Simulation summary

## Br9 Ca1 Mg2 Rb3 [P3̄m1, No. 164]
r2SCAN+rVV10 results
average Bader volume of Rb: 30.5 Å³
average Bader volume of Ca: 12.9 Å³
average Bader volume of Mg: 5.8 Å³
average Bader volume of Br: 39.6 Å³

## Sr4As2Se [Fd-3m]
r2SCAN+rVV10 results
shear modulus: 8.8 GPa
E: 24.2 GPa
negative ratio of transverse to axial strain: 0.38
ρ_calc: 3.57 g cm⁻³
incompressibility K: 32.6 GPa
universal elastic anisotropy (AU): 1.0

## ordered Ba₀.₂₅Sr₀.₇₅F₂ [Pm3̄m, No. 221], La replacing Sr, at the defect's most favorable μ limit
r2SCAN with HSE06 band edges results
remark: further charges may be stable
ΔHf (EF = E_VBM + Eg/2): -2.76 eV

## NaCl-type YbSe
DFT-PBE results
a-axis lattice constant: 5.856 Å
measured: a = 5.932 Å (diffraction)

## Ta3V3N10 [Amm2], +1% biaxial strain in the (001) plane
LAK results
direction-averaged hole mass mh (harmonic mean): 0.548 mₑ
strain energy Es: 2.119 meV per atom
⟨σ∥⟩ (tension positive): 3.433 GPa

## Fe1 Ge1 Ir1 O6 [P3̄1c, No. 163]
r2SCAN+U results
DOS at EF: 0.17 per eV per atom

## LaMg2In2 [P4/nmm]
DFT (r2SCAN) results
calculated E_gap: 0.00 eV

## Ag4 Ge2 La3 Sn2 [Immm, No. 71]
DFT (r2SCAN) results
interband imaginary permittivity ε″ at 3 eV: 16
interband imaginary permittivity ε″ at 5 eV: 7.4